{"compound": "Hf₃VZn₈", "space_group": "No. 160", "method": "r2SCAN meta-GGA", "μ_0M_s [T]": 0.085, "degree of spin polarisation at the Fermi energy [%]": -3}
{"compound": "CrNpMoO₆", "space_group": "No. 163", "method": "r²SCAN+U", "μ_0M_s [T]": 0.77}
{"compound": "LaPu2I6", "space_group": "C2/m", "method": "r²SCAN+rVV10", "μ_0M_s [T]": 0.40, "degree of spin polarisation at the Fermi energy [%]": 86}
{"compound": "Sc₂CoNiC", "space_group": "No. 123", "method": "r2SCAN meta-GGA", "μ_0M_s [T]": 0.21, "degree of spin polarisation at the Fermi energy [%]": -12}
{"compound": "Zn₃Fe₈GaO₁₆", "space_group": "No. 6", "method": "r²SCAN+U", "μ_0M_s [T]": 0.039}
{"compound": "Fe₂TiGe", "space_group": "No. 123", "method": "r2SCAN meta-GGA", "μ_0M_s [T]": 0.93, "degree of spin polarisation at the Fermi energy [%]": -7}
{"compound": "Ca3CeV4O12", "space_group": "Pm", "method": "r²SCAN+U", "μ_0M_s [T]": 0.047, "degree of spin polarisation at the Fermi energy [%]": 41}
{"compound": "La₃YBi₃", "space_group": "No. 198", "method": "r²SCAN+rVV10", "μ_0M_s [T]": 0.14, "degree of spin polarisation at the Fermi energy [%]": -6}
{"compound": "Tl₅Np₂Cl₁₂", "space_group": "No. 1", "method": "r²SCAN+U", "μ_0M_s [T]": 0.12}
{"compound": "C32H26CoF6N2O6", "space_group": "P-1", "method": "r²SCAN+rVV10", "μ_0M_s [T]": 0.049}
{"compound": "V₅W(PO₄)₆", "space_group": "No. 1", "method": "r²SCAN+U", "μ_0M_s [T]": 0.026}
{"compound": "Sr₂La₆Cu₃IrO₁₆", "space_group": "No. 12", "method": "r2SCAN meta-GGA", "μ_0M_s [T]": 0.061}
{"compound": "V₃Mn₂Ru", "space_group": "No. 123", "method": "r2SCAN meta-GGA", "μ_0M_s [T]": 0.007, "degree of spin polarisation at the Fermi energy [%]": -5}
{"compound": "Ni7GaB2", "space_group": "I4/mmm", "method": "r2SCAN meta-GGA", "μ_0M_s [T]": 0.044, "degree of spin polarisation at the Fermi energy [%]": -21}
{"compound": "Pb₂MnNpO₆", "space_group": "No. 14", "method": "r²SCAN+U", "μ_0M_s [T]": 0.49}
{"compound": "CeUPu₂N₄", "space_group": "No. 10", "method": "r2SCAN meta-GGA", "μ_0M_s [T]": 0.90, "degree of spin polarisation at the Fermi energy [%]": -26}
{"compound": "Co₄Ni₃", "space_group": "No. 71", "method": "r2SCAN meta-GGA", "μ_0M_s [T]": 1.50, "degree of spin polarisation at the Fermi energy [%]": -64}
{"compound": "NiPt9Al2", "space_group": "P4/mmm", "method": "r2SCAN meta-GGA", "μ_0M_s [T]": 0.13, "degree of spin polarisation at the Fermi energy [%]": -11}
{"compound": "LaZnSi", "space_group": "Pmmm", "method": "r2SCAN meta-GGA", "μ_0M_s [T]": 0.029, "degree of spin polarisation at the Fermi energy [%]": 8}
{"compound": "TlU(PO₄)₂", "space_group": "No. 164", "method": "r²SCAN+U", "μ_0M_s [T]": 0.055}
{"compound": "TiNbNi₁₄", "space_group": "No. 123", "method": "r2SCAN meta-GGA", "μ_0M_s [T]": 0.36, "degree of spin polarisation at the Fermi energy [%]": -84}
{"compound": "Li₃In₃RhO₈", "space_group": "No. 166", "method": "r2SCAN meta-GGA", "μ_0M_s [T]": 0.069}
{"compound": "LiSrRuF6", "space_group": "P312", "method": "r2SCAN meta-GGA", "μ_0M_s [T]": 0.092}
{"compound": "Ba₆As₂PO", "space_group": "No. 14", "method": "r²SCAN+rVV10", "μ_0M_s [T]": 0.034, "degree of spin polarisation at the Fermi energy [%]": 94}
{"compound": "spinel ZnCr2S4", "space_group": "Fd-3m", "method": "r2SCAN meta-GGA", "μ_0M_s [T]": 0.56, "measured": "saturation moment per atom 0.8571 μB (single crystal, in a saturating field, 1.5 K, pulsed-field magnetisation)"}
{"compound": "HgPaF6", "space_group": "Fm-3m", "method": "r2SCAN meta-GGA", "μ_0M_s [T]": 0.055}
{"compound": "Ni₂V₄O₉", "space_group": "No. 9", "method": "r²SCAN+U", "μ_0M_s [T]": 0.16}
{"compound": "MgHf₃Fe₈", "space_group": "No. 160", "method": "r2SCAN meta-GGA", "μ_0M_s [T]": 1.01, "degree of spin polarisation at the Fermi energy [%]": -26}
{"compound": "Ra₂CuCl₆", "space_group": "No. 14", "method": "r²SCAN+U+rVV10", "μ_0M_s [T]": 0.045}
{"compound": "Ba8PdGa2", "space_group": "C2/m", "method": "r²SCAN+rVV10", "μ_0M_s [T]": 0.011, "degree of spin polarisation at the Fermi energy [%]": -9}
{"compound": "SrMnPuO₆", "space_group": "No. 163", "method": "r2SCAN meta-GGA", "μ_0M_s [T]": 0.45}
{"compound": "MnAl₂", "space_group": "No. 141", "method": "r2SCAN meta-GGA", "μ_0M_s [T]": 0.78, "degree of spin polarisation at the Fermi energy [%]": -26}